DFT results

crystal, space group, case, experimental value, functional, remark, result
CrFeCoGe, F-43m, -, -, PET-OMat-S (machine-learned potential), -, formation energy -0.04 eV/atom
HgMg₂S₂Te, Cmc2₁, -, -, hybrid DFT (HSE06), -, volume 26.6 Å³/atom
Nb₂HfCN₂, Immm, -, -, PET-OMat-S (machine-learned potential), -, shear modulus (Hill average) 116.2 GPa; Young's modulus (Hill average) 303.9 GPa; Poisson's ratio (Hill average) 0.308; longitudinal speed of sound in a polycrystal 6.550 km/s; transverse speed of sound in a polycrystal 3.451 km/s; elastic Debye temperature 509.4 K
ScHf5CuTe2, Amm2, -, -, r2SCAN+rVV10, -, formation energy -0.50 eV/atom
Ag₂CuAlF₆ (silver copper aluminum fluoride), C2/m, -, -, DFT (r2SCAN), -, hole mass (at 12° from [10−1]) 4.1 m_e; hole mass (at 6° from [101]) 9.7 m_e; hole mass (along b) 12 m_e
Rh-Cu compound Rh₂Cu, C2/m, -, -, DFT (r2SCAN), -, magnetisation 0.26 T; spin polarisation at Fermi level -2 %
V-Cr-Co compound V₆Cr₅Co, Immm, -, -, r2SCAN+rVV10, -, volume 12.3 Å³/atom
Sr₂VN₃ (strontium vanadium nitride), C2/c, "(0 1 0) facet, 2 Sr termination above 2 N", -, DFT (r2SCAN), -, surface energy 0.73 J/m2
Pt-Cu-Al compound Pt₆CuAl₅, Immm, -, -, DFT (r2SCAN), -, mean Bader basin volume (Pt) 22.3 Å³; mean Bader basin volume (Cu) 11.5 Å³; mean Bader basin volume (Al) 5.0 Å³
BaCa2Zn4, Immm, -, -, DFT (r2SCAN), -, unscreened plasma energy of free electrons 4.26 eV; least unscreened plasma energy over polarisations 3.67 eV; lowest plasmon 9.80 eV; plasmonic quality −ε1/ε2 at 633 nm 1.3; sunlight absorbed by an opaque piece 29 %; daylight through a 10 nm film 44 %
AgInCr2O8·2H2O, P-1, -, -, DFT (r2SCAN), -, electron density of states mass 3.9 m_e; effective density of conduction states at 300 K 1.9e+20 per cm³; distance to the next conduction band 0.20 eV; hole mass 16 m_e; hole density of states mass 14 m_e; effective density of valence states at 300 K 1.3e+21 per cm³
Li₂CaGeO₄ (lithium calcium germanate), I4̄2m, -, -, DFT (r2SCAN), signs depend on the cell's orientation, second-harmonic coefficient (d14) -0.77 pm/V
TeO₃(112̄0) (R3̄c)/InP(110) (F4̄3m), -, -, -, r2SCAN+rVV10, -, work of separation 2.77 J/m²; shortest distance across 1.57 Å; interface dipole 3.23 eV
ZnCl₂ (zinc dichloride), I4̄2d, -, -, "r2SCAN with the gap of HSE06, with independent particles", -, film's extinction coefficient k at 532 nm 0.00; film's refractive index n at 532 nm 1.74
rock salt yttrium mononitride, Fm3̄m, r2SCAN-optimized structure, band gap 1.5 eV, DD-RSH-CAM with spin-orbit coupling, -, calculated band gap 1.08 eV
CsAlS2, C2/c, -, -, DFT (r2SCAN), -, bulk modulus 31 GPa
Na₂CeNdSe₄ (sodium cerium neodymium selenide), P2/m, -, -, r2SCAN+rVV10, -, formation energy -1.95 eV/atom
Zn3In8Sn3N14, P21, -, -, r2SCAN+rVV10, -, energy above competing phases 7 meV/atom
rutile-type manganese difluoride, -, -, band gap 9.0 eV (rutile), r2SCAN0, -, calculated least direct gap 6.11 eV
Fe₈Co₂Si (iron cobalt silicide), C2/m, -, -, DFT (r2SCAN), -, density 7.79 g/cm³; energy above competing phases 34 meV/atom; cohesive energy 4.82 eV/atom; states at Fermi level 0.42 per eV per atom
Ti₂Fe₃As₂ (titanium iron arsenide), R3m, -, -, DFT (r2SCAN), -, electron density of states mass 27 m_e; effective density of conduction states at 300 K 3.5e+21 per cm³; distance to the next conduction band 0.00 eV; hole mass 0.84 m_e; hole density of states mass 1.9 m_e; effective density of valence states at 300 K 6.3e+19 per cm³
Pd₄AlSb (palladium aluminum antimonide), Pnma, -, -, DFT (r2SCAN), -, states at the Fermi level 0.20 per eV per atom
Zn(0001)/quartz-structured SiO₂(0001), -, -, -, r2SCAN+rVV10, this method failed a lab check: a work of adhesion's change between two substrates, work of separation 0.260 J/m²; work of adhesion (at most twice the metal's surface energy) 0.258 J/m²; contact angle 124 degrees
Mn₃VSe₈ (manganese vanadium selenide), R3̄m, -, -, r2SCAN+rVV10, -, "electrons per atom (filled shells, Mn 3d) 5.3; band centre from the Fermi level (filled shells, Mn 3d) -3.55 eV; electrons per atom (filled shells, V 3d) 3.7; band centre from the Fermi level (filled shells, V 3d) -2.12 eV; electrons per atom (filled shells, Se 4p) 4.5; band centre from the Fermi level (filled shells, Se 4p) -3.09 eV"
amorphous Hf-Ta-O (cation ratio Hf:Ta = 80:20), -, -, -, r2SCAN+rVV10, a learned potential made the glass, density 9.01 g/cm³
Tl₄CaU₃O₁₂ (thallium calcium uranium oxide), Im3̄m, -, -, DFT (r2SCAN), -, energy above hull 7 meV/atom; cohesive energy 5.67 eV/atom; density 8.99 g/cm³; formation energy with spin-orbit coupling -2.625 eV/atom
Cu₃Na₅HAs₄O₁₆, P1̄, -, -, r2SCAN+U, -, formation energy -1.58 eV/atom
Y2Pd4CuAs3, P-4m2, -, -, DFT (r2SCAN), -, interband ε2 (3 eV) 11; interband ε2 (5 eV) 6.8
amorphous zinc tin germanium oxide (Zn₀.₇₅Sn₀.₁₆Ge₀.₀₉O₁.₂₅), -, -, -, r2SCAN+rVV10, a learned potential made the glass, density 5.70 g/cm³
CoVSe₄ (cobalt vanadium selenide), Pmn2₁, -, -, hybrid DFT (HSE06), -, sizes of the largest moments within atomic spheres (V) 1.08 μB; sizes of the largest moments within atomic spheres (Co) 0.13 μB; sizes of the largest moments within atomic spheres (Se) 0.12 μB
cubic perovskite BZO, -, -, "highest zone-centre phonon 516 cm⁻¹ (cubic perovskite, single crystal, infrared reflectivity with Kramers-Kronig analysis)", DFT (r2SCAN), without LO-TO splitting, highest zone-center phonon 495 cm-1
Sc₂C(011̄1) (P3̄m1)/SrZnF₄(101) (I4₁/a), -, -, -, r2SCAN+rVV10, -, shortest distance across 2.03 Å; interface dipole 0.16 eV